Calculated properties

r2SCAN+rVV10 run on CsKH2 (R-3m) finished: formation energy per atom = -0.3 eV per atom
PET-OMat-S (machine-learned potential) run on YAuGa (P63/mmc, no. 194) finished: formation energy per atom = -0.8 eV per atom
r2SCAN+rVV10 run on vanadium(II) sulfide (Pmmn, no. 59) finished: formation energy per atom = -1.2 eV per atom [lab value: VS (phase not stated): formation enthalpy = -45 kcal/mol (298 K)]
r2SCAN meta-GGA run on Ba3Cu2Ag4Ge6 (I4/mmm, no. 139) finished: formation energy per atom = -0.3 eV per atom
vdW-DF2 run on NaNCO (R3m) finished: formation energy per atom = -1.2 eV per atom [lab value: formation enthalpy = -405 kJ/mol, or -1.05 eV/atom (298.15 K, critically evaluated thermochemical data)]
r2SCAN meta-GGA run on SrGaAlO4 (P21, no. 4) finished: formation energy per atom = -2.9 eV per atom
r2SCAN meta-GGA run on Hg3Tl7 (P63mc) finished: formation energy per atom = 0.0 eV per atom
DFT (PBEsol) run on Hf2VB6 (R-3m, no. 166) finished: formation energy per atom = -0.9 eV per atom
HSE06 hybrid DFT run on Ba3AsN (P63/m, no. 176) finished: formation energy per atom = -0.9 eV per atom
r2SCAN meta-GGA run on yttrium sesquisulfide (C2/m, no. 12) finished: formation energy per atom = -2.4 eV per atom [lab value: Y2S3 (P21/m): formation enthalpy = -1180 kJ/mol, or -2.446 eV/atom (298 K)]
r2SCAN meta-GGA run on LuSc2RhC4 (C2/m, no. 12) finished: formation energy per atom = -0.6 eV per atom
HSE06+D3 run on YBiS3 (Pnma, no. 62) finished: formation energy per atom = -1.4 eV per atom